Calculated properties

crystal  space group  case  method  remark  result  experiment
CaIrO3-type magnesium metagermanate  -  Zn substituting for Ge, 1/6 substitution  optB88-vdW  -  total spin magnetic moment of the cell 2 μB; maximum atom-resolved spin moment 0.310 μB  -
2H-tungsten disulphide  -  defect pair of N substituting for S and O substituting for S  HSE06 hybrid DFT  -  Eb (> 0 is attractive) for Fermi energy at mid-gap 0.12 eV; Eb (> 0 is attractive) for Fermi energy at the conduction band edge 0.12 eV  -
MgRh2Bi  I4/mmm  -  r2SCAN meta-GGA  -  electric field gradient Vzz at Bi -6.38 ×10²¹ V/m²; Bi-site field-gradient asymmetry parameter 0.00; unsigned quadrupole coupling constant (QCC) of Bi 65.1 MHz; highest zero-field quadrupole resonance frequency of the Bi nuclei 10.9 MHz  -
Ba2CaIr  Immm  -  r2SCAN+rVV10  -  K0 16 GPa  -
HfMnRu2  P4/mmm  -  r2SCAN + SOC  -  m_orb(Hf) for M ∥ a -0.004 μB  -
GaCr3HfSe8  R3m  at 600 K  r2SCAN meta-GGA  -  cubic anharmonic force as a percentage of the harmonic force at classical thermal displacements 24; percent of heat-carrying phonon scattering due to four-phonon processes 7; wave-like tunneling share of κL in percent 4  -
Zr2CoNi  P21/m  pressure: 4 GPa  r2SCAN meta-GGA  -  DOS near EF (about ±0.2 eV) 0.788 states/eV per atom  -
PbFCl-type praseodymium oxide chloride  P4/nmm  for T = 300 K  r2SCAN meta-GGA  -  50% thermal conductivity accumulation frequency at 100 nm grain size 101 cm-1; 90% thermal conductivity accumulation frequency at 100 nm grain size 403 cm-1  -
Ba7SrTi8O24  I4mm  -  HSE06 hybrid DFT  -  net magnetic moment μ 0.00 μB per atom  -
Hf5ZnSn3  P63/mcm  -  r2SCAN meta-GGA  -  free-carrier plasma energy without interband screening 3.05 eV; lowest principal unscreened plasma frequency 2.15 eV; energy of the lowest-lying plasmon 16.87 eV; solar energy absorption of an opaque layer 48 %; visible light transmittance of a 10 nm film 25 %; width of the photon-energy range with hyperbolic dispersion 0.00 eV  -
non-crystalline HfO2–TiO2–Ta2O5–ZrO2 (58.2 mol% HfO2, 20.9 mol% TiO2, 9.9 mol% Ta2O5, 11 mol% ZrO2)  -  -  r2SCAN+rVV10  a learned potential made the glass; this method failed its lab check; its conductivities tend to be low  Allen–Feldman thermal conductivity κAF at T = 100 K 0.395 W/(m K); Allen–Feldman thermal conductivity κAF at T = 150 K 0.552 W/(m K); Allen–Feldman thermal conductivity κAF at T = 200 K 0.673 W/(m K); Allen–Feldman thermal conductivity κAF at T = 250 K 0.763 W/(m K); Allen–Feldman thermal conductivity κAF at T = 400 K 0.913 W/(m K); Allen–Feldman thermal conductivity κAF at T = 500 K 0.961 W/(m K)  -
VW2Al  Ama2  -  r2SCAN meta-GGA  -  absorption cross section per particle volume (C_abs/V) for a small sphere immersed in water, 400 to 700 nm 9.5 μm²/μm³; absorption cross section per particle volume (C_abs/V) for a small sphere immersed in water, 700 to 1350 nm 3.4 μm²/μm³  -
Tl2MnBr5  P4/mmm  -  r2SCAN meta-GGA  -  magnon bandwidth W 129 meV  -
Ba3In2O6  I4/mmm  interstitial In  r2SCAN with HSE06 band edges  further charges may be stable  E(3+/2+) - E_VBM 2.00 eV; E_CBM - E(3+/2+) 0.09 eV; E(2+/+) - E_VBM 2.05 eV; E_CBM - E(2+/+) 0.04 eV; E(+/0) - E_VBM 2.09 eV; E_CBM - E(+/0) 0.01 eV  -
YScCuZn  F-43m  -  r2SCAN meta-GGA  -  C11 112 GPa; C12 59.9 GPa; C44 39.2 GPa  -
Au2In2Se3S  Pm  -  rVV10  -  formation energy per atom -0.34 eV atom⁻¹  -
LaY2ScSe6  R3  for T = 300 K  r2SCAN+rVV10  -  κ_lat (a axis) 1.5 W/(m K); lattice thermal conductivity κl in the b direction 1.5 W/(m K); lattice part of the thermal conductivity along c 1.9 W/(m K)  -
Y3As2P  Fddd  -  r2SCAN meta-GGA  -  Drude plasma frequency 1.65 eV; Fermi-surface rms average of vF 5.75 ×10⁵ m/s; ρλ 108 ×10⁻¹⁶ Ω m²; plasma frequency along the direction where it is lowest 1.61 eV; Drude plasma energy (maximum over directions) 1.73 eV; resistivity–mean free path product along the best axis 99.6 ×10⁻¹⁶ Ω m²  -
Li2V3WN6  C2/m  -  r2SCAN meta-GGA  -  N(EF) including spin-orbit coupling 0.23 per eV per atom; E_coh with spin-orbit coupling 5.51 eV atom⁻¹  -
CaHfIrAl  F-43m  -  PET-OMat-S (machine-learned potential)  -  K0 118 GPa  -
La2Fe2S5  Cmc21  -  r2SCAN meta-GGA  -  modulus of rigidity 34 GPa; modulus of elasticity 89 GPa  -
TiRhSn  Cm  -  r2SCAN meta-GGA  -  hole Fröhlich coupling constant 0.305; hole polaron binding energy 9.1 meV; hole polaron effective mass 1.4 m_e; ⟨ħω_LO⟩ 30 meV  -
CuCNS  P63mc  +2.25% shear strain between [0001] and [11-20]  mTASK  -  computed smallest valence-to-conduction band gap at the same k-point 3.737 eV  CuCNS (rhombohedral beta-CuCNS, R3m): smallest direct gap = 3.84 eV (film, UV-vis absorption)
Sc8SbAs3Te4  R-3m  -  r2SCAN meta-GGA  -  C11 137 GPa; C12 38.6 GPa; C13 49.4 GPa; C33 124 GPa; C44 58.4 GPa; C14 -15.9 GPa  -
Y3AsSe6  Cmc21  -  r2SCAN+rVV10  -  C44 19.8 GPa; C55 20.9 GPa; C66 19.3 GPa  -
RbAlS3  Cc  -  r2SCAN+rVV10  -  energy above the convex hull 57 meV per atom; E_coh 3.94 eV atom⁻¹; crystallographic density Dx 2.59 g/cc  -
Ca2SbI  R-3m  -  DFT-LDA  -  computed smallest valence-to-conduction band gap at the same k-point 1.429 eV  -
sodium yttrium double carbonate  Pmc21  -  HSE06 hybrid DFT  -  computed direct band gap 5.82 eV; crystallographic density Dx 3.34 g/cc; energy relative to competing phases 23 meV per atom  -
film of NdMg2(111) [Fd-3m] on indium fluoride (0001) [R-3c]  -  -  r2SCAN+rVV10  -  shortest nearest-neighbour distance across the interface 1.89 angstrom; interface dipole barrier -0.93 eV  -
film of Pb2OClF(010) [Cmme] on bismuth indate (110) [Pna21]  -  -  r2SCAN+rVV10  -  work of separation (WoS) 0.42 J m⁻²; shortest nearest-neighbour distance across the interface 2.63 angstrom; interface dipole barrier 0.71 eV  -
KFe3(HPO4)2(H2PO4)F2  C2/c  -  r2SCAN+U  -  atomic volume 11.2 Å³/atom  volume = 11.20 Å³/atom (293 K, diffraction)
CePtBi  F-43m  at 600 K  r2SCAN+rVV10  -  50% thermal conductivity accumulation frequency at 100 nm grain size 47 cm-1; 90% thermal conductivity accumulation frequency at 100 nm grain size 92 cm-1  -